First-principles data

SrBiO2Br [Cmcm], Sr on Bi's site
functional: r2SCAN with HSE06 band edges
remark: further charges may be stable
300 K emission peak width (FWHM) for capture of a CBM electron by the 0 charge state: 0.68 eV

L21 InAg2Nd
functional: r2SCAN
unscreened Drude plasma energy: 4.47 eV
first (lowest) plasmon energy: 11.64 eV
solar absorptivity of the opaque material: 45 %
daylight transmittance of a 10 nm film: 25 %
average imaginary part of the interband relative permittivity (800–2500 nm): 23

MnBaAsF [P4/nmm]
functional: r2SCAN
band-gap shift per unit pressure: -22.2 meV/GPa
calculated V(dE_g/dV): 1.18 eV
calculated slope of the minimum direct gap vs. ln(V/V0): 1.09 eV
fractional change in magnetic moment per fractional change in volume: 0.27
K: 53.3 GPa

CuGaSSe [I-42d], substitutionally disordered alloy
functional: HSE06
calculated band gap with SOC: 1.69 eV
calculated bowing constant of the band gap: 0.14 eV
expt.: undoped CuGaSSe (I-42d): optical gap = 1.92 eV (temperature not clearly stated, probably 77 K, absorption)

tetragonal AlInP2(100) [zincblende (110)]/tetragonal CuGaSe2(110) interface
functional: r2SCAN+rVV10 with HSE06 band edges
valence band offset ΔEv (positive if lower in CuGaSe2): -0.207 eV
conduction band offset ΔEc (positive if lower in CuGaSe2): 0.616 eV

TaCu5Au4 [C2/m]
functional: r2SCAN
average nearest-neighbor distance at the 12-coordinate Ta site: 2.726 Å

SOBr2 [Pca21]
functional: r2SCAN+rVV10
calculated Eg: 2.8 eV

AgHgGaBr4 [I-4]
functional: r2SCAN+rVV10
formation enthalpy: -0.6 eV atom⁻¹

FeNi2 [C2/m]
functional: r2SCAN
(ρλ)_max (worst transport axis): 12.8 ×10⁻¹⁶ Ω m²
spin polarization P of the electric current: 61 %

Zn4Cu4Hf [I4/mmm]
functional: r2SCAN
optical reflectivity R at 450 nm: 58 %
optical reflectivity R at 550 nm: 61 %
optical reflectivity R at 633 nm: 62 %
optical reflectivity R at 650 nm: 62 %

TiSiTe [P4/nmm]
functional: optB86b-vdW
formation enthalpy: -0.6 eV atom⁻¹

Ce3PS2 [Immm]
functional: r2SCAN
minimum Ce–P interatomic distance: 2.91 Å
minimum Ce–S interatomic distance: 2.93 Å

TlSe-type InGaSe2 [I4/mcm], (100) surface, 4.0 Å film
functional: HSE06
remark: doubtful: it includes the strain energy of another functional's geometry
surface energy γ: 0.2 J/m^2

CuTlSe [P63/mmc]
functional: PBEsol
bulk modulus B: 50 GPa

In2Mg2Se5 [P-3m1], missing In atom
functional: HSE06
remark: further charges may be stable
trap level Et − Ev (+1/−1): 0.59 eV
trap depth Ec − Et (+1/−1): 0.85 eV
trap level Et − Ev (−1/−3): 1.30 eV
trap depth Ec − Et (−1/−3): 0.15 eV

tetragonal InGaAs2(001) [zincblende (100)] on top of tetragonal Ga2AsP(100) [zincblende (110)]
functional: r2SCAN+rVV10
ideal work of separation (W_sep): 0.86 J/m^2
minimum interfacial distance: 2.35 Å
interfacial dipole: -1.02 eV

AlMn3Ta2 [P4/mmm], (110) biaxial strain, ε∥ = -3.6%, ε⊥ = 0
functional: optB86b-vdW
magnetization M: 0.2 μB per atom

Ga5Zn5Ag2 [C2/m]
functional: r2SCAN
ε′(633 nm): -33
Im(ε) at 633 nm: 28

GaBa2GeN [P21/m]
functional: r2SCAN+rVV10
phonon band centre: 164 1/cm
Debye temperature θD from the average phonon frequency: 315 K
widest gap in the phonon density of states: 250 1/cm
zero-point vibrational energy (ZPVE): 30.5 meV atom⁻¹
constant-volume specific heat capacity at 298 K: 0.269 J g⁻¹ K⁻¹

pyrargyrite silver thioantimonite
functional: HSE06 with spin–orbit coupling
S_undoped(900 K): 18 uV/K

Cs5HAt4 [I4]
functional: r2SCAN+rVV10
main component Vzz of the EFG tensor at H: -0.009 ×10²¹ V/m²
asymmetry parameter η of the H EFG tensor: 0.00
magnitude of e²qQ/h at the H site: 0.0006 MHz
position of the highest-frequency peak in the hydrogen NQR spectrum: 0.0004 MHz
main component Vzz of the EFG tensor at At: -5.18 ×10²¹ V/m²
asymmetry parameter η of the At EFG tensor: 0.69

In2Se3-tet/PtTeS vdW heterojunction
functional: r2SCAN+rVV10 with HSE06 band edges
remark: unreliable, as it has next to no gap; this method failed a lab check: barrier for holes
valence band offset ΔEv (positive if lower in In2Se3-tet): -0.834 eV

PrLaH2Cl4 [P-6m2]
functional: HSE06
remark: 4f levels left out
calculated minimum vertical gap between the valence and conduction bands: 5.42 eV

magnesium iron hexahydride (Mg2FeH6) [Fm-3m]
functional: r2SCAN
bulk modulus B: 85 GPa
expt.: bulk modulus = 75.4 GPa (powder, high-pressure synchrotron X-ray diffraction)